Computed values

Li3RhH4 (Cmcm); r2SCAN meta-GGA; shear modulus G 26.3 GPa; Young modulus 65.1 GPa; Poisson ratio (ν) 0.24; mass per unit volume 2.90 g cm⁻³; B 41.6 GPa; universal anisotropy index A^U 0.41
CuGaMg2Se4 (I-42m), F_Se, under the most favorable growth conditions for the defect; r²SCAN with HSE06 band edges; ΔEf(q = +1) with the Fermi energy at the VBM 0.46 eV; ΔEf(q = -1) with the Fermi energy at the VBM 3.55 eV; ΔEf(q = -2) with the Fermi energy at the VBM 6.74 eV
RhIn3 (Pnma); r2SCAN meta-GGA; D(EF) 0.39 per eV per atom
Ge/ZnSe0.6875S0.3125 heterojunction on Ge(110); HSE06 + spin-orbit coupling; barrier height for holes going from Ge to ZnSe0.6875S0.3125 1.647 eV; theoretical band gap of Ge 0.716 eV; theoretical band gap of ZnSe0.6875S0.3125 2.382 eV
CuO24P6V3 (R3); r2SCAN meta-GGA; maximum integrated spin magnetization within an atomic sphere 1.13 Bohr magnetons
Ga8Ge2As8H9Cl8F (P3m1); r2SCAN meta-GGA; theoretical Kane energy at the minimum direct band gap 0.01 eV
MgZr5 (P-62m); r2SCAN meta-GGA; avg. Bader charge (Mg) 1.41 e; avg. Bader charge (Zr) -0.28 e
C10H14CdN4O4 (P-1); r²SCAN+rVV10; density-of-states mass of conduction electrons 6.7 m_e; CB effective density of states at 300 K 4.4e+20 cm^-3; splitting between the lowest and second-lowest conduction bands 0.14 eV; effective mass of holes 4.9 m_e; mh* (DOS) 10 m_e; valence-band effective DOS at 300 K 8.1e+20 cm^-3
Ag4YZr (Cmmm); DFT (PBEsol); formation energy -0.2 eV/atom
SmMgGa (P-62m), electrons; HSE06 hybrid DFT; thermopower S with 1e+18 carriers/cm³ at 600 K -29 μV/K; thermopower S with 1e+19 carriers/cm³ at 600 K -29 μV/K; thermopower S with 1e+20 carriers/cm³ at 600 K -32 μV/K; thermopower S with 1e+21 carriers/cm³ at 600 K -42 μV/K
BrCsF8H2 (C2/m); r²SCAN shifted to the HSE06 gap; n (E ∥ b, λ = 589 nm) 1.59; 589 nm refractive index along an indicatrix axis inclined at 16° to a 1.60; n(589 nm) at 30° from c 1.62
Au2Cu5Pt (I4/mmm); r2SCAN meta-GGA; 450 nm reflectance 55 %; 550 nm reflectance 62 %; 633 nm reflectance 67 %; 650 nm reflectance 68 %
AlGaPSb(0 1 0) slab (Cm), 10.2 Å thick; DFT (PBEsol); surface IP 4.8 eV
SiSnZr4 (P4/mcc); r2SCAN meta-GGA; EFG tensor eigenvalue Vzz for Zr 3.44 ×10²¹ V/m²; Zr quadrupolar asymmetry parameter ηQ 0.57; Zr NQCC (absolute value) 14.6 MHz; highest nuclear quadrupole resonance frequency of zirconium 4.16 MHz; EFG tensor eigenvalue Vzz for Sn 17.3 ×10²¹ V/m²; Sn quadrupolar asymmetry parameter ηQ 0.00
C15 CaNi2 (Fd-3m); r2SCAN meta-GGA (remark: metallic, and in good metals electrons carry most of the heat); B/G 2.26; longitudinal sound velocity 5.25 km/s; vt 2.77 km/s; average sound velocity 3.09 km/s; Debye temperature TD 373 K; minimum lattice thermal conductivity 0.98 W m-1 K-1
brownmillerite Ca2GaMnO5 (Ima2); HSE06 hybrid DFT; theoretical VBM–CBM gap 0.3 eV
Cmcm CrB (010) on P-3m1 Ge2Sb2Te5 (0001); r²SCAN+rVV10 with HSE06 band edges (remark: this method failed a lab check: a barrier's change between two metals on one substrate); Schottky barrier height for electrons 0.06 eV; Schottky barrier height for holes 0.27 eV
pyrochlore Cd2O7Ta2, conduction electrons; r²SCAN + spin-orbit coupling; thermopower S with 1e+18 carriers/cm³ at 900 K -503 μV/K; thermopower S with 1e+19 carriers/cm³ at 900 K -307 μV/K; thermopower S with 1e+20 carriers/cm³ at 900 K -132 μV/K
Ag2CaCl6Hg (R3); r²SCAN+rVV10; atomic volume 25 Å³ per atom
As2V (C2/m); r²SCAN + spin-orbit coupling (remark: The undoped crystal's own electrons and holes change the coefficient by 10 μV/K or more up to 10²¹ per cm³ at 300 K, up to 10²¹ at 600 K and up to 10²¹ at 900 K, and the second set's often at heavier doping and lower temperature too. Those values, of which some even have their sign reversed, hang on the overlap, and on giving electrons and holes the same relaxation time. r2SCAN can close a real gap. HSE06 gives these bands no gap); intrinsic conductivity normalised by the relaxation time τ at 300 K 28 ×10¹⁸ per Ω m s; intrinsic conductivity normalised by the relaxation time τ at 600 K 34 ×10¹⁸ per Ω m s; intrinsic conductivity normalised by the relaxation time τ at 900 K 41 ×10¹⁸ per Ω m s
hcp Re (P63/mmc); r2SCAN meta-GGA; EFG tensor eigenvalue Vzz for Re -6.33 ×10²¹ V/m²; Re quadrupolar asymmetry parameter ηQ 0.00; Re NQCC (absolute value) 297 MHz; highest nuclear quadrupole resonance frequency of rhenium 89.1 MHz [experiment: quadrupole coupling 255.48 MHz (for Re, for ¹⁸⁷Re, at 4.2 K, by nuclear acoustic resonance)]
LaIrO3 (Pnma), holes; HSE06 + spin-orbit coupling; thermopower S with 1e+18 carriers/cm³ at 900 K 752 μV/K; thermopower S with 1e+19 carriers/cm³ at 900 K 554 μV/K; thermopower S with 1e+20 carriers/cm³ at 900 K 357 μV/K; thermopower S with 1e+21 carriers/cm³ at 900 K 172 μV/K
In2SiTe6 (C2/c); r²SCAN+rVV10; magnetization M 0.0 μB per atom
monoclinic HfO2, nearest-neighbor Ti_Hf–Sr_Hf pair; HSE06 hybrid DFT (remark: the host may rearrange around Sr_Hf–Ti_Hf(0)); total magnetic moment in charge state 0 0 Bohr magnetons
CaCuF6 (P-1); r2SCAN meta-GGA; K0 42 GPa
Cd3Hg2S4Se (I-4m2); PET-MAD-S 1.6+D3(BJ) (machine-learned potential) (remark: without LO-TO splitting); ω_max(Γ) 286 cm^-1
film of Fm-3m YB12 (111) on C2/c ZnSiO3 (100); r²SCAN+rVV10; shortest nearest-neighbour distance across the interface 1.43 Å
TiMn (Pm-3m); r2SCAN meta-GGA (remark: metallic, and in good metals electrons carry most of the heat); B/G 1.55; longitudinal sound velocity 5.07 km/s; vt 2.99 km/s; average sound velocity 3.31 km/s; Debye temperature TD 410 K; minimum lattice thermal conductivity 1.1 W m-1 K-1
Ra2PtScO6 (Fm-3m); r2SCAN meta-GGA; site-projected magnetic moment of Pt 0.30 Bohr magnetons; site-projected magnetic moment of O 0.10 Bohr magnetons
Fe3Ni2Pd(1 3 1) slab (Cmmm), top layer Fe3Ni2Pd, then Fe3Ni2Pd; r2SCAN meta-GGA; vacuum work function 4.8 eV
Ca2Ni3ZnSi4 (P-4m2); r2SCAN meta-GGA; interband contribution to ε2 at 0.5 eV 68; interband contribution to ε2 at 0.75 eV 36; interband contribution to ε2 at 1 eV 27; interband contribution to ε2 at 1.25 eV 20; interband contribution to ε2 at 1.5 eV 15; interband contribution to ε2 at 2 eV 9.6
Br6K3Pa (P21/c); r²SCAN+rVV10; net magnetization 0.065 T